Calculated properties

amorphous Zr55Zn40Co5 | r2SCAN meta-GGA (remark: a learned potential made the glass) | mass density: 6.966 g/cm3 | average coordination number: 12.127 | average bond distance: 2.988 angstrom | energy of formation: -0.131 eV/atom
rhombohedral molybdenum tin boride (Mo2SnB) [R3m, No. 160] | r2SCAN meta-GGA | cell volume per atom: 14.9 Å^3/atom
monoclinic scandium vanadium gallium nitride (Sc2V4Ga3N3) [C2/c, No. 15] | r2SCAN meta-GGA | heat of formation: -1.10 eV/atom
tetragonal strontium titanium palladium antimonide (Sr2TiPd4Sb3) [P-4m2, No. 115] | r²SCAN + spin-orbit coupling | anisotropy constant K: -0.035 MJ/m³ | magnetocrystalline anisotropy (MCA): -0.049 meV per magnetic atom | spin part of the magnetisation: 0.07 T
a-LaO1.09N0.27 gate dielectric on 1L-MoTe2 | r2SCAN meta-GGA (remark: a learned potential made the glass; this method failed its lab check) | gate dielectric density: 5.848 g/cm3 | ion-clamped dielectric constant of the insulator: 4.735
monoclinic aluminum sulfide (Al3S4) [C2/m, No. 12] | r2SCAN meta-GGA | heat of formation: -1.04 eV/atom
rhombohedral lead actinium bromide (PbAc2Br2) [R-3m, No. 166] | HSE06 hybrid DFT | theoretical minimum direct band gap: 0.92 eV | theoretical band gap with SOC: 0.35 eV | theoretical minimum vertical band gap in the presence of SOC: 0.78 eV
monoclinic BeCdGeS2O2 [C2, No. 5] | r2SCAN meta-GGA | heat of formation: -1.35 eV/atom
tetragonal WMnIr2 intermetallic [P4/mmm, No. 123] | r2SCAN meta-GGA | avg. Bader vol. (W): 13.1 Å3 | avg. Bader vol. (Mn): 9.7 Å3 | avg. Bader vol. (Ir): 16.8 Å3
trigonal In4Al2P3As3 [P3m1, No. 156] | optB88-vdW | me*: 0.05 m_0
Nb2Zn3Ga3 [Pmmm] | r2SCAN meta-GGA | second-order elastic constant C44: 89.6 GPa | second-order elastic constant C55: 80.8 GPa | second-order elastic constant C66: 80.9 GPa
cubic ordered In0.75Al0.25P [P-43m, No. 215] | r2SCAN meta-GGA (remark: signs depend on the cell's orientation) | linear electrooptic coefficient r41 (ionic term): 0.45 pm/V
monoclinic SrVSi2O6 [C2/c, No. 15] | r²SCAN+U | T_ord (mean field): 173 K | Weiss constant θ: -176 K | magnon energy bandwidth: 30 meV | maximum magnon velocity: 12 km/s | minimum spin-wave velocity: 2.0 km/s
rhombohedral HgIn4P4S [R3m, No. 160], at 300 K | r²SCAN+rVV10 | a-axis lattice thermal conductivity: 6.4 W/(m K) | lattice thermal conductivity along the b axis: 6.4 W/(m K) | lattice thermal conductivity along the c axis: 1.4 W/(m K)
Rb2TlNi2F7 [I4/mmm] | HSE06 hybrid DFT | theoretical energy gap: 5.04 eV
Ca2InSbAs [P21/m] | r²SCAN+rVV10 | bulk modulus B: 50 GPa
monoclinic FrHF3 [P21/c, No. 14] | r2SCAN meta-GGA | avg. Bader vol. (Fr): 41.6 Å3 | avg. Bader vol. (H): 0.9 Å3 | avg. Bader vol. (F): 17.1 Å3
Zn2In2S5 [R3m] | r²SCAN + spin-orbit coupling (remark: The undoped crystal's own electrons and holes change the coefficient by 10 μV/K or more up to 10¹⁹ per cm³ at 600 K and up to 10¹⁹ at 900 K, and the second set's often at heavier doping and lower temperature too. Those values, of which some even have their sign reversed, hang on the gap, and on giving electrons and holes the same relaxation time. r2SCAN usually makes a gap too narrow. HSE06 gives these bands a gap of 0.85 eV) | intrinsic conductivity normalised by the relaxation time τ at 300 K: 0.0014 ×10¹⁸ per Ω m s | intrinsic conductivity normalised by the relaxation time τ at 600 K: 0.12 ×10¹⁸ per Ω m s | intrinsic conductivity normalised by the relaxation time τ at 900 K: 0.60 ×10¹⁸ per Ω m s
orthorhombic germanium selenide | DD-RSH-CAM | theoretical largest Eg near the Fermi energy: 1.425 eV | theoretical ε(lowest unoccupied) − ε(highest occupied): 1.425 eV; vs experiment: band gap = 1.13 eV (single crystal, room-temperature absorption)
MgB9N(0001) [R-3m] on a potassium hexafluorosilicate (111) [Fm-3m] substrate | r²SCAN+rVV10 | ideal work of separation: 0.453 J/m2 | shortest nearest-neighbor distance across the interface: 2.09 angstrom | interface dipole (ID): 1.95 eV
rhombohedral potassium lanthanum yttrium sulfide (K4La3YS8) [R-3m, No. 166] | r²SCAN + spin-orbit coupling | Eg (r2SCAN+SOC): 2.81 eV
C16H20Cu2MgN2O22 [P-1] | r²SCAN+rVV10 shifted to the HSE06 gap | static index of refraction (electronic only): 1.77 | high-frequency relative permittivity: 3.14 | refractive index at a wavelength of 589 nm: 1.83 | birefringence in the long-wavelength limit: 0.473 | refractive-index anisotropy at 589 nm: 0.546 | V-number: 18
orthorhombic PuSiPO [Pmc21, No. 26] | r2SCAN meta-GGA | Pu-site μ_spin magnitude (incl. SOC): 4.55 μ_B
monoclinic magnesium vanadium sulfide (Mg2V3S5) [C2/c, No. 15], u: 5.2, double counting: following, bands: pbesol, kelvin: 600 | PBEsol+DMFT at 600 K with U = 5.2 eV | magnetic-ion contribution to the states at the poorer edge of the DMFT gap (0 if there is no gap or a wide band sets it): 84 %
BaPtSi [P213], holes | r²SCAN + spin-orbit coupling (remark: The undoped crystal's own electrons and holes change the coefficient by 10 μV/K or more up to 10²¹ per cm³ at 300 K, up to 10²¹ at 600 K and up to 10²¹ at 900 K, and the second set's often at heavier doping and lower temperature too. Those values hang on the overlap, and on giving electrons and holes the same relaxation time. HSE06 gives these bands no gap) | thermopower S with 1e+18 carriers/cm³ at 900 K: 14 μV K⁻¹ | thermopower S with 1e+19 carriers/cm³ at 900 K: 14 μV K⁻¹ | thermopower S with 1e+20 carriers/cm³ at 900 K: 15 μV K⁻¹ | thermopower S with 1e+21 carriers/cm³ at 900 K: 18 μV K⁻¹
hexagonal yttrium platinum zinc silicide (Y3PtZn3Si2) [P-62m, No. 189] | r2SCAN meta-GGA | 4d orbital population per Y atom (occupied states): 2.3 | occupied Y 4d band center relative to the Fermi level: -2.48 eV | 5d orbital population per Pt atom (occupied states): 9.1 | occupied Pt 5d band center relative to the Fermi level: -3.33 eV | 3d orbital population per Zn atom (occupied states): 10 | occupied Zn 3d band center relative to the Fermi level: -7.25 eV
hexagonal potassium hexafluorogermanate [P63mc, No. 186] | r2SCAN meta-GGA | K RMS displacement per axis at 0 K: 0.064 angstrom | Ge RMS displacement per axis at 0 K: 0.042 angstrom | F RMS displacement per axis at 0 K: 0.071 angstrom
orthorhombic CaB5O7F3 [Cmc21, No. 36] | r2SCAN meta-GGA (remark: signs depend on the cell's orientation) | r51^el: 0.75 pm/V | r13^el: 0.73 pm/V | r33^el: -0.60 pm/V | r42^el: -0.28 pm/V | r23^el: -0.31 pm/V
rhombohedral calcium scandium titanium oxide (CaSc2TiO6) [R3, No. 146], V_Ti | r²SCAN with HSE06 band edges | no. of unpaired e⁻ (charge +4): 0.00 | no. of unpaired e⁻ (charge +3): 1 | no. of unpaired e⁻ (charge +1): 1 | no. of unpaired e⁻ (charge 0): 0.00 | no. of unpaired e⁻ (charge -3): 1 | no. of unpaired e⁻ (charge -4): 0.00
amorphous Si3N4, interstitial H, mean over sites | HSE06 hybrid DFT (remark: this method failed its lab check in oxides; a learned potential made the glass) | (-1/+1) defect level above the top of the valence band: 2.35 eV | (-1/+1) defect level below the bottom of the conduction band: 1.86 eV
rutile-type iridium oxide, -2% uniaxial strain along [110] | DFT (PBEsol) | electronic density of states near the Fermi level (within about 0.2 eV): 0.464 states/eV per atom | Drude plasma energy ħω_p averaged over directions: 3.939 eV | direction-averaged ρλ: 11.98 10⁻¹⁶ Ω m² | elastic strain energy: 6.422 meV atom⁻¹ | uniaxial normal stress (compression negative): -10.08 GPa
triclinic manganese niobium oxide (MnNb4O12) [P1, No. 1] | HSE06 hybrid DFT | largest magnitude of the magnetisation integrated over one Mn-centred atomic sphere: 2.57 μ_B